Computed values

C4H6N6S3 [C2/c] was studied in DFT-LDA (remark: doubtful), where its CBM effective mass equals 4.50 m₀.
Within HSE06 hybrid DFT, a Zr vacancy defect in ordered Hf0.5Zr0.5O2 [#7] (an ordered alloy) (remark: v_Zr(0) can rearrange into a lower defect; the host may rearrange around v_Zr(0); v_Zr can rearrange into a lower defect; shallow levels aren't counted) is found to have a highest stable q of 0 e.
Al4FeNi3 [#123] was studied in DFT (PBEsol) (remark: without LO-TO splitting), where its ω_max(Γ) equals 375 1/cm.
Within r²SCAN+U, NaLi2CeBr6 [R3] is found to have an energy separation to the next valence band of the same spin of 1.28 eV and an energy offset to the valence-band maximum of the other spin channel of 1.27 eV.
Pt2Ni3La [#65] was studied in r2SCAN meta-GGA, where its number of 5d electrons per platinum atom in filled states equals 9.0 and its barycentre of the filled part of the Pt 5d band referenced to the Fermi energy equals -3.59 eV.
TaFeTe3 [#11] was studied in r²SCAN+rVV10, where its energy above the convex hull equals 0.0 meV atom⁻¹, its cohesion energy equals 4.46 eV/atom, its theoretical density equals 7.69 g cm⁻³ and its energy of formation including the spin-orbit interaction equals -0.302 eV/atom.
Within r²SCAN+rVV10, Y2MnNiO6 [C2/m] is found to have a maximum local spin moment of 2.750 μ_B. When Y2MnNiO6 (P21/c) is measured, the ordered moment is 3.12 μB (for Mn, 10 K, neutron powder diffraction).
Dilute-limit Cu incorporation in Al4Ta4Si2C9 [#164] was studied in r2SCAN meta-GGA, where its ΔH_sol(Cu) equals 1.88 eV, its enthalpy of dissolution per Cu atom at saturation equals 2.04 eV, its V(cell with one Cu solute) − V(pristine cell) equals -0.5 Å³ and its enthalpy of solution at saturation relative to that from the pure element equals 0.16 eV.
TiZnRbCl6 [#5] was studied in r²SCAN+U+rVV10, where its formation energy from the elements equals -1.80 eV/atom.
Within HSE06 hybrid DFT, Cr4AlAgSe8 [#216] is found to have a calculated energy gap of 1.35 eV.
Sc2Co2Sn [Immm] was studied in r2SCAN meta-GGA, where its imaginary part of the dielectric constant due to interband transitions at 0.5 eV equals 45, its imaginary part of the dielectric constant due to interband transitions at 0.75 eV equals 38, its imaginary part of the dielectric constant due to interband transitions at 1 eV equals 29, its imaginary part of the dielectric constant due to interband transitions at 1.25 eV equals 27, its imaginary part of the dielectric constant due to interband transitions at 1.5 eV equals 27 and its imaginary part of the dielectric constant due to interband transitions at 2 eV equals 19.
The (101) surface of Ca4SnP [P4/mmm] (12.3 Å film) was studied in DFT (PBEsol), where its DOS within ~0.2 eV of E_F equals 0.532 states/eV per atom.
Ta4Mn [I4/m] was studied in PET-OMat-S (machine-learned potential) (remark: without LO-TO splitting), where its ω_max(Γ) equals 212 1/cm.
Cl on the O site in ordered Ga1.5Al0.5O3 [#148] (site 18f at 0.01 0.7 0.12) was studied in HSE06 hybrid DFT, where its transition level ε(0/+) measured from the VBM equals 5.27 eV and its transition level ε(0/+) measured down from the CBM equals 0.02 eV.
MoSrF5 [#15] was studied in r²SCAN+U, where its absolute value of the nuclear quadrupole coupling constant of molybdenum equals 4.95 MHz and its highest ν_NQR(Mo) equals 1.31 MHz.
Within HSE06 hybrid DFT, Pb3ZnO4 [#38] is found to have a calculated direct band gap of 1.422 eV and a median of the optical transition energies of 6.022 eV.
Within DFT (PBEsol), La3Y3InGa2Ge3 [C2] (+3% biaxial strain in the (001) plane) is found to have a calculated energy gap of 0.00 eV.
Within DFT (PBEsol), Au5Co [#123] (+1.5% biaxial strain in the (001) plane, other dimensions held) is found to have a mean biaxial stress (tension positive) of 5.214 GPa.
A Te vacancy defect in Bi6GeTe10 [#166] (site 6c at 0 0 0.18) was studied in r²SCAN+rVV10 with HSE06 band edges (remark: further charges may be stable), where its transition level ε(0/2+) measured from the VBM equals 0.30 eV, its transition level ε(0/2+) measured down from the CBM equals 0.62 eV, its transition level ε(2−/0) measured from the VBM equals 0.74 eV and its transition level ε(2−/0) measured down from the CBM equals 0.18 eV.
Within r2SCAN meta-GGA, NiOTe [#129] is found to have a volume per atom of 17.5 Å3/atom.
InF3(01-12) [R-3c] with a La2BiO2(101) [I4/mmm] overlayer was studied in r²SCAN+rVV10, where its shortest interatomic distance across the interface equals 2.08 Å and its potential step due to the interface dipole equals -2.37 eV.
H at an interstitial site in WLa2O6 [#31] was studied in r²SCAN with HSE06 band edges, where its emission bandwidth at room temperature for hole capture by a center of charge 0 equals 0.67 eV.
C5H3Cl2NS5 [#2] was studied in r²SCAN+rVV10, where its formation energy from the elements equals 0.00 eV/atom.
Within r²SCAN+rVV10, TiNaKBr6 [#149] is found to have a valence-band hole effective mass within the ab plane of 30 m₀ and a c-axis hole effective mass of 4.5 m₀.